Computed values

Compound & Symmetry & Case & Method & Remark & Result & experiment \\
\hline
HfAu & P4/nmm & - & r2SCAN meta-GGA & - & electronic DOS at the Fermi energy 0.47 per eV per atom & - \\
CuInSe2(110) on CdTe(110) & - & - & r²SCAN+rVV10 with HSE06 band edges & - & valence band offset of the film with respect to the substrate 0.303 eV; conduction band offset of the film with respect to the substrate -0.247 eV & - \\
MnZn3 & I4/mmm & - & r2SCAN meta-GGA & - & atomic volume 13.9 Å³ per atom & MnZn3 (Pm-3m): volume 14.38 Å³/atom (diffraction) \\
NbNi2TeSe2 & P2_1/m, #11 & - & r²SCAN+rVV10 & - & ε_2 at 0.5 eV excluding the intraband (Drude) term 23; ε_2 at 0.75 eV excluding the intraband (Drude) term 13; ε_2 at 1 eV excluding the intraband (Drude) term 11; ε_2 at 1.25 eV excluding the intraband (Drude) term 10; ε_2 at 1.5 eV excluding the intraband (Drude) term 11; ε_2 at 2 eV excluding the intraband (Drude) term 14 & - \\
AgCu2PS4(010) on Nb2O5(001) & - & - & r²SCAN+rVV10 with HSE06 band edges & - & valence band offset of the film with respect to the substrate 2.64 eV; conduction band offset of the film with respect to the substrate 1.03 eV & - \\
Rh6IrCu & C2/m, #12 & - & r2SCAN meta-GGA & - & CIE 1976 lightness 92; CIELAB a* (+ red, − green) 0.00; b* 3; chroma C* 3 & - \\
Pr3Nb2N6 & I4/mmm, #139 & - & r2SCAN meta-GGA & - & bulk modulus B 171 GPa & - \\
ordered AlI0.5Br0.5 & C2/m, #12 & - & rVV10 & - & atomic volume 35.8 Å³ per atom & - \\
monoclinic ZrO2 & - & H interstitial paired with Sr replacing Zr & r2SCAN meta-GGA & the host may rearrange around Sr_Zr–H_i(+1) & metastable ε(0/+1) − E_v 0.41 eV & - \\
In3GaAs2Bi2 & Pmm2, #25 & - & DFT (PBEsol) & - & E_form -0.03 eV atom⁻¹ & - \\
CoFe2Ni5 & Cmmm, #65 & - & DFT (PBEsol) & - & mass density 9.099 g/cc; mean nearest-neighbour (NN) spacing 2.446 Å; unit-cell edge length a 4.900 Å; unit-cell parameter b 7.046 Å; c-axis lattice parameter 4.906 Å; average distance from the Co site to its 12 nearest neighbors 2.463 Å & - \\
awaruite (Ni3Fe) & - & Ti replacing Fe, doped with 25% titanium & HSEsol & - & average DOS within approximately ±0.4 eV of the Fermi level 0.372 states/eV per atom; spin polarisation near the Fermi level -19.62 %; net spin magnetisation per cell 18.95 μB; maximum local spin moment 3.531 μB & - \\
Ag2HfVO5 & Pna2_1, #33 & - & r²SCAN+U & - & magnetization M 0.00 μB per atom & - \\
Zn2Ta2VO8 & C2/c, #15 & - & r²SCAN+U & - & elastic constant C11 194 GPa; elastic constant C12 123 GPa; elastic constant C13 82.7 GPa; elastic constant C22 283 GPa; elastic constant C23 129 GPa; elastic constant C33 251 GPa & - \\
Ag2PbRuCl8 & P-1 & - & r²SCAN+rVV10 & - & atomic volume 23.7 Å³ per atom & - \\
(H3O)HSO4 & P2_1/c, #14 & - & r²SCAN+rVV10 shifted to the HSE06 gap & - & 589 nm refractive index along an indicatrix axis inclined at 23° to a 1.50; refractive index n_b at 589 nm 1.55; n(589 nm) at 39° from c 1.56 & - \\
LiCl·H2O & Cmcm, #63 & N replacing O, at the defect's most favorable μ limit & r²SCAN with HSE06 band edges & further charges may be stable & defect formation energy at the valence band maximum (q = +3) 0.89 eV; defect formation energy at the valence band maximum (q = +2) 1.14 eV; defect formation energy at the valence band maximum (q = +1) 1.33 eV; defect formation energy at the valence band maximum (q = 0) 3.53 eV; defect formation energy at the valence band maximum (q = -1) 6.86 eV & - \\
TbCrB4 & Pbam, #55 & - & r2SCAN meta-GGA & - & E_form -0.70 eV atom⁻¹ & - \\
CaYCo & Cmcm, #63 & - & r2SCAN meta-GGA & - & modulus of rigidity 19.7 GPa; E 49.2 GPa; Poisson's coefficient ν 0.25; mass density 3.66 g/cc; incompressibility K 30.5 GPa; Ranganathan–Ostoja-Starzewski anisotropy index 1.1 & - \\
Na2BaBr4 & Cmcm & - & r²SCAN+rVV10 & - & atomic volume 30.1 Å³ per atom & - \\
LaY7O12 & I212121 & at 600 K & r2SCAN meta-GGA & - & κ_L 4.4 W m⁻¹ K⁻¹; lattice thermal conductivity κ_l in the absence of isotopic disorder 4.4 W m⁻¹ K⁻¹; lattice thermal conductivity including grain-boundary scattering (100 nm grains) 3.0 W m⁻¹ K⁻¹; lattice thermal diffusivity (D_lat) 1.7 mm²/s; constant-volume heat capacity 2.56 MJ/(m³ K); heat-capacity-weighted anharmonic linewidth-to-frequency ratio in percent 3.4 & - \\
Ca3Ni7B2 & R-3m & holes & r²SCAN+SOC & The undoped crystal's own electrons and holes change the coefficient by 10 μV/K or more up to 10²¹ per cm³ at 300 K, up to 10²¹ at 600 K and up to 10²¹ at 900 K, and the second set's often at heavier doping and lower temperature too. Those values, of which some even have their sign reversed, hang on the overlap, and on giving electrons and holes the same relaxation time. r2SCAN can close a real gap. HSE06 gives these bands no gap & thermopower at 300 K for a doping level of 1e+18 cm⁻³ -20 uV/K; thermopower at 300 K for a doping level of 1e+19 cm⁻³ -19 uV/K; thermopower at 300 K for a doping level of 1e+20 cm⁻³ -18 uV/K; thermopower at 300 K for a doping level of 1e+21 cm⁻³ 2 uV/K & - \\
BiAs & R-3m, #166 & - & r²SCAN+rVV10 & - & mass density 8.20 g/cc; decomposition energy (negative if stable) 71 meV atom⁻¹; cohesive energy (E_coh) 2.78 eV atom⁻¹; density of states at the Fermi energy 0.08 per eV per atom & - \\
ZrAuAl & P-62m & - & r2SCAN meta-GGA & - & number of electrons in occupied 4d states per Zr atom 3.0; occupied Zr 4d band centre relative to E_F -2.56 eV; number of electrons in occupied 5d states per Au atom 9.4; occupied Au 5d band centre relative to E_F -6.16 eV; number of electrons in occupied 3p states per Al atom 2.6; occupied Al 3p band centre relative to E_F -3.65 eV & - \\
Zr2NiRuBi2 & I-42d & holes & HSE06+SOC & - & maximum PF/τ at 300 K with a Seebeck coefficient of at least 100 μV/K in magnitude 6.9 ×10¹⁰ W/(m K² s) & - \\
Zr2NiCu3Al2 & P3m1, #156 & - & r2SCAN meta-GGA & - & unscreened free-electron (Drude) plasma energy 3.00 eV; lowest unscreened intraband plasma energy over electric-field directions 1.85 eV; lowest plasmon frequency 14.92 eV; α_s (opaque sample) 49 %; luminous transmittance T_lum for a 10 nm thin film 22 %; spectral width of the hyperbolic regime 0.00 eV & - \\
C4H10O & P1, #1 & - & rVV10 & - & min. optical phonon freq. at Γ (imag. as negative) 54.94 cm^-1 & - \\
SnPb3C2Ge2 & Pmm2, #25 & +1.6% equibiaxial strain in (001) & r2SCAN meta-GGA & - & average DOS within approximately ±0.2 eV of the Fermi level 0.267 states/eV per atom; E_strain 3.703 meV atom⁻¹; mean in-plane stress σ_∥ (positive = tensile) 1.451 GPa & - \\
CaPtTeO6 & P312 & electrons & HSE06+SOC & - & thermopower at 300 K for a doping level of 1e+18 cm⁻³ -629 uV/K; thermopower at 300 K for a doping level of 1e+19 cm⁻³ -432 uV/K; thermopower at 300 K for a doping level of 1e+20 cm⁻³ -243 uV/K; thermopower at 300 K for a doping level of 1e+21 cm⁻³ -106 uV/K & - \\
MgAlC & R-3m, #166 & - & r²SCAN+rVV10 & - & spectral width of the hyperbolic regime 0.00 eV; ⟨ε_2^inter⟩ (800–2500 nm) 19 & - \\
NbV4N2 & C2/m, #12 & - & r2SCAN meta-GGA & - & reflectivity for light of wavelength 450 nm 57 %; reflectivity for light of wavelength 550 nm 58 %; reflectivity for light of wavelength 633 nm 59 %; reflectivity for light of wavelength 650 nm 59 % & - \\
LaPt3Si & P4mm, #99 & - & r2SCAN meta-GGA & - & bulk modulus B 156 GPa & - \\